In experiments on Co2C (Pnnm), the volume is 9.38 Å³/atom (diffraction).
Q: What does MS-B86bl give for orthorhombic dicobalt carbide (Co₂C) (#58)?
A: The volume is 8.9 Å³ per atom.

Task: estimate the r²SCAN+SOC result for trigonal Ta₅MoCN₅ (#156).
Answer: volume 10.8 Å³ per atom

Q: What does DFT-PBEsol give for orthorhombic WV₂C (#63) (uniaxially strained by +2% along [100])?
A: The volume is 11.1 Å³ per atom.

Task: estimate the optPBE-vdW result for hexagonal LaCuAs (#194).
Answer: volume 22.0 Å³ per atom

Q: What does r²SCAN+rVV10 give for orthorhombic GaOF (#59)?
A: The volume is 10.6 Å³ per atom.

Q: What does DFT-r2SCAN give for MgHgCdTe3 (P3m1)?
A: The volume is 34.8 Å³ per atom.

Experimentally, Ta2Ni (I4/mcm) has a volume of 15.69 Å³/atom (diffraction).
Task: estimate the PET-OMat-S (machine-learned potential) result for CuAl2-type Ta₂Ni.
Answer: volume 15.6 Å³ per atom

Task: estimate the mBEEF result for cubic LuWF₆ (#225).
Answer: volume 18.2 Å³ per atom

Task: estimate the r²SCAN+rVV10 result for trigonal GeSbSe (#164).
Answer: volume 27.7 Å³ per atom

Task: estimate the DFT-r2SCAN result for TiNbAu6 (C2/m).
Answer: volume 17.2 Å³ per atom

Q: What does DFT-r2SCAN give for orthorhombic In₂HfO₅ (#62)?
A: The volume is 12.8 Å³ per atom.

Q: What does DFT-r2SCAN give for skutterudite CePt₄Ge₁₂?
A: The volume is 19.0 Å³ per atom.

Task: estimate the DFT-r2SCAN result for triclinic InRhTiO₅ (#2).
Answer: volume 11.7 Å³ per atom

Task: estimate the DFT-r2SCAN result for rhombohedral Yb₂(CN₂)₃ (#167).
Answer: volume 15.4 Å³ per atom

Q: What does DFT-r2SCAN give for La2MgNi9 (R3m)?
A: The volume is 14.3 Å³ per atom.

Task: estimate the DFT-r2SCAN result for tetragonal YbYV₂O₈ (#119).
Answer: volume 13.1 Å³ per atom

Task: estimate the DFT-r2SCAN result for hexagonal YIn₂GaO₆ (#187).
Answer: volume 13.1 Å³ per atom

In the lab, Cs3Mg2Cl7 (I4/mmm) shows a volume of 27.95 Å³/atom (diffraction).
Task: estimate the DFT-r2SCAN result for tetragonal Cs₃Mg₂Cl₇ (#139).
Answer: volume 29.3 Å³ per atom

Q: What does r²SCAN+rVV10 give for rhombohedral BaCaRhGa (#160)?
A: The volume is 32.0 Å³ per atom.

Q: What does DFT-r2SCAN give for triclinic Au₉InBi₂ (#2)?
A: The volume is 20.7 Å³ per atom.

Task: estimate the DFT-PBEsol result for tetragonal MgNbPt₂ (#123).
Answer: volume 15.6 Å³ per atom

Measurements on Be (P63/mmc) find a volume of 8.11 Å³/atom (diffraction).
Q: What does DFT-r2SCAN give for Be (Im-3m)?
A: The volume is 7.8 Å³ per atom.

Q: What does DFT-r2SCAN give for LaBiO4 (P21/c)?
A: The volume is 14.9 Å³ per atom.

Task: estimate the vdW-DF-cx result for rhombohedral ThOBr₂ (#160).
Answer: volume 25.1 Å³ per atom